Compound; Symmetry; System; observed; Theory; Remark; Volume [Å³/atom]
CaTi2O4-type magnesium aluminate; -; +1.5% uniaxial strain along [100]; unstrained MgAl2O4 (Fd-3m): volume = 9.45 Å³/atom (diffraction); PET-OMAD-S (machine-learned potential); -; 8.7
InGaPSb; P3m1; -; -; PET-OMat-S (machine-learned potential); -; 28.4
C2F6Se; P21/m; at 4.5 GPa; -; PET-OMat-S+D3(BJ) (machine-learned potential); -; 12.2
Ir2MoGe3; Pmc21; -; -; r2SCAN; -; 15.7
Ge2Bi2TeSe5; Cm; -; -; r2SCAN+D3(BJ); -; 29.1
Rh12Mn2CrTi; I4/mmm; -; -; PET-OMat-S (machine-learned potential); -; 13.6
InPd14Nb; P4/mmm; -; -; r2SCAN; -; 15.3
Au2CuIn; P4/mmm; -; -; MACE-MPA-0 (machine-learned potential); -; 17.5
Co6CrTi3Si2; P3m1; -; -; r2SCAN; -; 12.2
SnCaTe2; P4/mmm; -3% biaxial strain in the (001) plane; -; LDA; -; 28.6
ZnFe2V; P4/mmm; -; -; r2SCAN; -; 12.5
BaBSe3; C2/m; -; -; r2SCAN+rVV10; -; 28.7
BeAs2; P21/c; -; -; PET-OMat-S (machine-learned potential); -; 19.7
Ca2MgTe2S; Immm; -; -; BEEF-vdW; -; 28.5
In2YLa6; C2/m; -; -; r2SCAN; -; 33.1
OsScPb2O6; C2/m; -; -; HSE06; -; 12.9
ZrHf2Ba2O8; C2/m; -; -; PBEsol; -; 16.1
SrPdNi4; P-6m2; -; -; HSE12s; doubtful: the run may have ended in a false, metastable or unconverged electronic or spin state; 17.4
Tl4As; P4/nbm; -; -; r2SCAN+rVV10; -; 29.6
Hf8C4N3; C2/m; -; -; r2SCAN; -; 12.9
PdRhBaSb2; P4/nmm; -; -; r2SCAN; -; 23.8
InPd5P; P4/mmm; -; -; r2SCAN; -; 15.5
CoBa2Ge; R3m; -; -; PBEsol; -; 33.2
Mo3NaSe3; P63/mmc; -; -; r2SCAN+rVV10; -; 22.4